Au$_3$Zn/AlP(110) Schottky junction by r2SCAN -> energy per unit interface area 0.80 J/m^2
KLiCeSe$_3$ in P2$_1$/m by r²SCAN+rVV10 -> average QTAIM atomic volume of K 22.1 Å^3, average QTAIM atomic volume of Li 3.6 Å^3, average QTAIM atomic volume of Ce 19.7 Å^3, average QTAIM atomic volume of Se 40.4 Å^3
K3Cu2O4 in Cmcm by r2SCAN -> heat capacity per unit mass at constant volume and 298 K 0.611 J g⁻¹ K⁻¹
PbCuF$_4$ in I4/mcm by r²SCAN+U -> number of 2p electrons per fluorine atom in filled states 5.7, barycentre of the filled part of the F 2p band referenced to the valence band edge E$_v$ -3.14 eV
Na$_2$LuScSeS$_3$ in Pm by r2SCAN -> min. optical phonon freq. at Γ (imag. as negative) 86.12 cm⁻¹, ⟨ε$_∞$⟩ 5.354, mean long-wavelength refractive index 2.314
C$_{15}$H$_{16}$INO$_3$ in P2$_1$ by r²SCAN+rVV10 -> energy above the convex hull 228 meV atom⁻¹, cohesive energy (E$_{coh}$) 4.84 eV per atom, calculated density 1.79 g/cm^3, ΔE$_f$ with SOC -0.175 eV per atom
Y2NiPt in P21/m by r2SCAN -> imaginary part of the interband dielectric function at 0.5 eV 46, imaginary part of the interband dielectric function at 0.75 eV 47, imaginary part of the interband dielectric function at 1 eV 32, imaginary part of the interband dielectric function at 1.25 eV 29, imaginary part of the interband dielectric function at 1.5 eV 25, imaginary part of the interband dielectric function at 2 eV 17
Pt3S5O in R3 by HSE06+D3(BJ) -> arithmetic mean of the Voigt and Reuss shear moduli 49.79 GPa, aggregate Young's modulus Y (VRH) 119.8 GPa, frequency of the highest optical mode at Γ in the computed cell 461.6 cm⁻¹, mixing energy relative to PtO$_2$ and PtS$_2$ in the P-3m1 structure 45.16 meV atom⁻¹, Hill-averaged Poisson ratio 0.203
KLi$_2$(OH)$_3$ in P2$_1$/m by r²SCAN+rVV10 -> K phonon band center 118 cm⁻¹, Li phonon band center 468 cm⁻¹, O phonon band center 342 cm⁻¹, H phonon band center 1680 cm⁻¹
CaBiVO$_5$ in P-1 by r2SCAN -> C$_{45}$ -21.0 GPa, C$_{46}$ 3.9 GPa, C$_{56}$ -7.3 GPa
UOCl4 in I4/m by r²SCAN+rVV10 -> V$_{zz}$(Cl) 6.06 ×10²¹ V/m², EFG asymmetry (Cl) 0.10, magnitude of C$_Q$(Cl) 12.0 MHz, highest NQR transition frequency for Cl 5.99 MHz
NaAlSnO4 in I-4 by HSEsol -> CBM effective mass 0.45 m_e
WMo$_2$ in Fmmm, (111) face by r2SCAN -> work function Φ 4.26 eV
F-43m InP(110) on F-43m GaSb(110) by r²SCAN+rVV10 with dielectric-dependent hybrid r²SCAN band edges (remark: this method missed its lab check) -> conduction-band edge of InP above that of GaSb -0.13 eV
silica in I4$_1$/amd, -1% uniaxial strain along [100] by BKS (force field) -> V/N 20.4 A^3/atom; vs measured: unstrained SiO2 (P3221): volume 12.55 Å³/atom (diffraction)
ZrPt2 in Immm by HSEsol -> min. optical phonon freq. at Γ (imag. as negative) 91.06 cm⁻¹